With r²SCAN with HSE06 band edges, we obtain for a Sb_Ag center in K2AgSb3O9 in No. 201 (remark: further charges may be stable) a zero-phonon line for hole capture in charge state +1 of 1.47 eV, a Franck–Condon relaxation energy on hole trapping by the +1 charge state of 0.86 eV, a ⟨ħω⟩ (h⁺ capture, initial q = +1) of 49 meV, a lower bound on the HR factor for hole capture at charge +1 of 17.5, a crossing-point barrier for nonradiative multiphonon hole capture by the center in charge state +1 of 0.11 eV and a PL band maximum ħω_max for radiative capture of a VBM hole in charge state +1 of 0.61 eV.
Calculations on V2O3F3 in P1 with r²SCAN+U yield a mean atoms-in-molecules (AIM) charge on V of 2.35 e, a mean atoms-in-molecules (AIM) charge on O of -0.87 e and a mean atoms-in-molecules (AIM) charge on F of -0.70 e.
With r²SCAN+rVV10, we obtain for Cs3Pb2Cl9 in No. 164 a 5p orbital population per Cs atom (occupied states) of 6.0, a normalized first moment of the occupied Cs 5p projected density of states about E_F of -7.35 eV, a 6s orbital population per Pb atom (occupied states) of 1.6, a normalized first moment of the occupied Pb 6s projected density of states about E_F of -7.38 eV, a 6p orbital population per Pb atom (occupied states) of 1.6 and a 3p orbital population per Cl atom (occupied states) of 5.5.
Calculations on Cu2NiF6 in No. 15 with r²SCAN+U yield an E above hull of 87 meV atom⁻¹ and a crystallographic density D_x of 4.81 g/cc.
Calculations on Eu2TeF2 in No. 139 with r²SCAN yield a shortest Eu–F distance of 2.49 Å and a shortest Eu–Te distance of 3.46 Å.
Calculations on La4ScZn5 in No. 123 with r²SCAN yield a K of 51.9 GPa.
With r²SCAN+rVV10, we obtain for Rb2NpSe3 in No. 12 a modulus of rigidity (G) of 17.2 GPa, a Young's modulus of elasticity of 43.8 GPa, a transverse contraction ratio of 0.27, a crystallographic density D_x of 5.41 g/cc, a K of 31.7 GPa and an elastic anisotropy (universal index) of 0.91.
With r²SCAN, we obtain for La5AuGa4Al15 in No. 107 a partial DOS of La 5d states at E_F per eV and La atom of 0.92, a partial DOS of La 4f states at E_F per eV and La atom of 0.18, a partial DOS of Au 5d states at E_F per eV and Au atom of 0.058, a partial DOS of Ga 4s states at E_F per eV and Ga atom of 0.20, a partial DOS of Ga 4p states at E_F per eV and Ga atom of 0.30 and a partial DOS of Al 3p states at E_F per eV and Al atom of 0.24.
Calculations on C12H10BrNO in No. 2 with r²SCAN+rVV10 yield a density-of-states mass of conduction electrons of 5.4 m_0, a N_c at 300 K of 3.1e+20 cm⁻³, an energy offset of the second conduction band from the first of 0.11 eV, an effective mass of a hole (m*_h) of 26 m_0, a valence band DOS mass of 18 m_0 and a VB effective density of states at 300 K of 1.9e+21 cm⁻³.
With r²SCAN, we obtain for La4Mg3Ir2 in No. 10 a reflectance at a wavelength of 450 nm of 48 %, a reflectance at a wavelength of 550 nm of 56 %, a reflectance at a wavelength of 633 nm of 56 % and a reflectance at a wavelength of 650 nm of 56 %.
With GGA-PBEsol, we obtain for Ti5Se4 in No. 87 a cell volume per atom of 18 Å3/atom.
With r²SCAN, we obtain for CaNi12B6 in R-3m a density of states at the Fermi level of 0.45 per eV per atom.
Calculations on SrAlSnH in No. 156 with HSE yield a cell volume per atom of 22 Å3/atom.
With HSE, we obtain for Ca2Al(OH)6I·2H2O in P1 a calculated direct band gap of 5.61 eV, a calculated energy gap including spin-orbit interaction of 5.28 eV and a calculated SOC-corrected minimum direct gap of 5.35 eV.
Calculations on C17H16HgO2S2 in No. 4 with r²SCAN+rVV10 yield an E above hull of 212 meV atom⁻¹, a cohesive energy of 4.84 eV per atom, a crystallographic density D_x of 2.23 g/cc and a spin-orbit-corrected formation energy per atom of -0.072 eV per atom.
Calculations on AlPO4 in C2/c with r²SCAN yield a cell volume per atom of 23 Å3/atom. Experiment gives it a volume of 22.45 Å³/atom (diffraction).
With HSE, we obtain for K3SmEr2O6 in No. 12 (remark: 4f levels left out) a calculated direct band gap of 5.60 eV.
Calculations on NaGeTaO5 in No. 15 with r²SCAN yield a conduction-band effective mass of 0.78 m_0.
With a dielectric-dependent hybrid + spin-orbit coupling, we obtain for the β-Ga2O3–β-Ga1.75Al0.25O3 heterointerface (substrate: β-Ga2O3(−201)) (remark: this method failed a lab check: barrier for holes) a valence band offset E_v(β-Ga2O3) − E_v(β-Ga1.75Al0.25O3) of 0.046 eV.
Calculations on La5Sc in No. 65 with r²SCAN yield a cell volume per atom of 36 Å3/atom.
Calculations on Mg2Co2In in No. 127 with r²SCAN yield a mean local plus induced spin moment per Co atom of 1.2 μB.
With r²SCAN, we obtain for Hf4C3S in No. 166 a ρλ along the worst axis of 63.7 ×10⁻¹⁶ Ω m².
Calculations on Ca2(Se2O5)(SeO3) in No. 2 with r²SCAN with HSE06 band edges yield a p-type pinning energy E_pin(p) − E_VBM of 0.99 eV and an n-type pinning energy below the conduction band minimum of 1.59 eV.
Calculations on GdPaRu2 in P4/mmm with r²SCAN yield a mean atoms-in-molecules (AIM) charge on Gd of 1.35 e, a mean atoms-in-molecules (AIM) charge on Pa of 1.23 e and a mean atoms-in-molecules (AIM) charge on Ru of -1.29 e.
With r²SCAN+rVV10, we obtain for the Pd(111)/CaAgP(10-10) interface a minimum distance across the interface d_min of 2.31 Å and a potential step due to the interface dipole of 1.76 eV.
With HSE, we obtain for TaW7 in No. 12 an enthalpy of formation of -0.1 eV per atom.
With r²SCAN, we obtain for CaAgVO4 in No. 11 an E above hull of 88 meV atom⁻¹, a cohesive energy of 5.32 eV per atom and a crystallographic density D_x of 3.59 g/cc.
Calculations on orthorhombic neodymium orthoborate with r²SCAN yield a cell volume per atom of 12 Å3/atom. When it is measured, the volume is 11.73 Å³/atom (diffraction).
Calculations on MgPd2PtO6 in No. 65 (for T = 300 K) with r²SCAN yield a 50% thermal conductivity accumulation frequency at 100 nm grain size of 110 cm-1 and a 90% thermal conductivity accumulation frequency at 100 nm grain size of 324 cm-1.
Calculations on RbLiPa2Te5 in No. 140 with r²SCAN+rVV10 yield a cell volume per atom of 32 Å3/atom.
With HSE06 + spin-orbit coupling, we obtain for As2Te2Se in No. 166 an intrinsic σ/τ along the a axis at 600 K of 0.021 ×10¹⁸ per Ω m s, an intrinsic σ/τ along the a axis at 900 K of 0.32 ×10¹⁸ per Ω m s, a ratio of c-axis electrical conductivity to relaxation time at 600 K without doping of 0.0073 ×10¹⁸ per Ω m s and a ratio of c-axis electrical conductivity to relaxation time at 900 K without doping of 0.12 ×10¹⁸ per Ω m s.
With r²SCAN, we obtain for BiAlTeO6 in No. 149 a Bi-projected ⟨ω_ph⟩ of 93 cm-1, an Al-projected ⟨ω_ph⟩ of 414 cm-1, a Te-projected ⟨ω_ph⟩ of 262 cm-1 and an O-projected ⟨ω_ph⟩ of 463 cm-1.